{"formula": "langasite-type TaGa3Sr3Si2O14", "xc": "r2SCAN+D4", "lattice parameter a [angstrom]": 8.277, "cell parameter along the c axis [angstrom]": 5.069, "lab value": "a = 8.293, c = 5.077 Å (single crystal, single-crystal X-ray diffraction)"}
{"formula": "tetragonal Ag4Mg2Sr", "sg": "I4/mmm, no. 139", "case": "+3% strain applied along the [110] axis", "xc": "r²SCAN", "lattice parameter a [angstrom]": 7.293, "cell parameter along the c axis [angstrom]": 5.671, "density [g/cm3]": 6.256, "average nearest-neighbor distance ⟨dNN⟩ [angstrom]": 2.864, "minimum distance from Ag to its nearest neighbors [angstrom]": 2.812, "longest center-to-vertex distance in the Ag coordination polyhedron [angstrom]": 3.505}
{"formula": "Ba2HgS5", "sg": "Pnma", "xc": "RPBE", "lattice parameter a [angstrom]": 12.400, "cell parameter along the b axis [angstrom]": 9.042, "cell parameter along the c axis [angstrom]": 8.697, "lab value": "a = 12.19, b = 8.677, c = 8.371 Å (293 K, diffraction, on the paper's own axes)"}
{"formula": "trigonal Al4Cu2AgIr", "sg": "P3m1, no. 156", "xc": "r²SCAN", "lattice parameter a [angstrom]": 4.197, "cell parameter along the c axis [angstrom]": 7.844}
{"formula": "BaAl4Se7", "sg": "Pc", "xc": "PBE", "lattice parameter a [angstrom]": 7.737, "cell parameter along the b axis [angstrom]": 6.641, "cell parameter along the c axis [angstrom]": 14.989, "interaxial angle β [degrees]": 120.95}
{"formula": "tetragonal InPd6Mn", "sg": "P4/mmm, no. 123", "xc": "PBEsol", "lattice parameter a [angstrom]": 3.918, "cell parameter along the c axis [angstrom]": 7.780, "density [g/cm3]": 11.24, "average nearest-neighbor distance ⟨dNN⟩ [angstrom]": 2.726}
{"formula": "tetragonal GaNi2Pt", "sg": "I-4m2, no. 119", "case": "under 7.5 GPa", "xc": "r²SCAN", "lattice parameter a [angstrom]": 3.713, "cell parameter along the c axis [angstrom]": 7.010, "density [g/cm3]": 13.13, "average nearest-neighbor distance ⟨dNN⟩ [angstrom]": 2.553, "minimum distance from Ga to its nearest neighbors [angstrom]": 2.553, "longest center-to-vertex distance in the Ga coordination polyhedron [angstrom]": 2.625}
{"formula": "TiRh2Al5", "sg": "Cm", "xc": "r²SCAN", "lattice parameter a [angstrom]": 18.33, "cell parameter along the b axis [angstrom]": 2.951, "cell parameter along the c axis [angstrom]": 4.386, "density [g/cm3]": 5.444, "average nearest-neighbor distance ⟨dNN⟩ [angstrom]": 2.552, "conventional unit cell angle β [degrees]": 92.71}
{"formula": "α-BeCl2", "sg": "Ibam", "xc": "HSE06+D3", "lattice parameter a [angstrom]": 5.161, "cell parameter along the b axis [angstrom]": 9.727, "cell parameter along the c axis [angstrom]": 5.174, "lab value": "a = 5.285, b = 9.807, c = 5.227 Å (diffraction, on the paper's own axes)"}
{"formula": "RhGe", "sg": "Pnma", "xc": "AM05", "lattice parameter a [angstrom]": 5.664, "cell parameter along the b axis [angstrom]": 3.223, "cell parameter along the c axis [angstrom]": 6.447, "lab value": "a = 5.7, b = 3.25, c = 6.48 Å (diffraction, on the paper's own axes)"}
{"formula": "orthorhombic AuNa2Sb", "sg": "Cmcm, no. 63", "xc": "r²SCAN", "lattice parameter a [angstrom]": 9.256, "cell parameter along the b axis [angstrom]": 7.513, "cell parameter along the c axis [angstrom]": 5.910, "lab value": "a = 9.279 Å (on the paper's own axes)"}
{"formula": "Sr2Cu3InGe4", "sg": "P-4m2", "case": "Hg substituting for In, 1 in 4", "xc": "r²SCAN", "lattice parameter a [angstrom]": 4.286, "cell parameter along the c axis [angstrom]": 10.72, "doped-site bond distance d_avg, averaged over the 8 nearest neighbours [angstrom]": 2.856, "ΔV_atom/V_atom [%]": -0.174}
{"formula": "hexagonal Pt2B", "sg": "P6_3/mmc, no. 194", "xc": "r²SCAN", "lattice parameter a [angstrom]": 2.931, "cell parameter along the c axis [angstrom]": 10.32, "density [g/cm3]": 17.35, "average nearest-neighbor distance ⟨dNN⟩ [angstrom]": 2.184, "average distance from Pt to its 3 nearest neighbors [angstrom]": 2.184}
{"formula": "C14H18Br2N2Pd", "sg": "P-1", "case": "at 4 GPa", "xc": "r2SCAN+D3(BJ)", "lattice parameter a [angstrom]": 6.678, "cell parameter along the b axis [angstrom]": 7.480, "cell parameter along the c axis [angstrom]": 7.742, "density [g/cm3]": 2.566, "average nearest-neighbor distance ⟨dNN⟩ [angstrom]": 1.226, "minimum distance from C to its nearest neighbors [angstrom]": 1.079, "lab value": "C14H18Br2N2Pd (P-1): a = 7.746, b = 7.879, c = 7.913 Å (single crystal, 100 K, single-crystal X-ray diffraction, on the paper's own axes)"}
{"formula": "La2AsN", "sg": "P4/mmm", "case": "-1.2% uniaxial strain along [110]", "xc": "r²SCAN", "lattice parameter a [angstrom]": 4.092, "cell parameter along the c axis [angstrom]": 5.851, "density [g/cm3]": 6.216, "average nearest-neighbor distance ⟨dNN⟩ [angstrom]": 2.873, "minimum distance from La to its nearest neighbors [angstrom]": 2.873, "longest center-to-vertex distance in the La coordination polyhedron [angstrom]": 2.925}
{"formula": "BiTaO4", "sg": "P-4m2", "xc": "r²SCAN", "lattice parameter a [angstrom]": 3.584, "cell parameter along the c axis [angstrom]": 5.801, "density [g/cm3]": 10.12, "average nearest-neighbor distance ⟨dNN⟩ [angstrom]": 2.129, "lab value": "BiTaO4 (phase not stated): density = 9.149 g/cm³ (from XRD lattice parameters)"}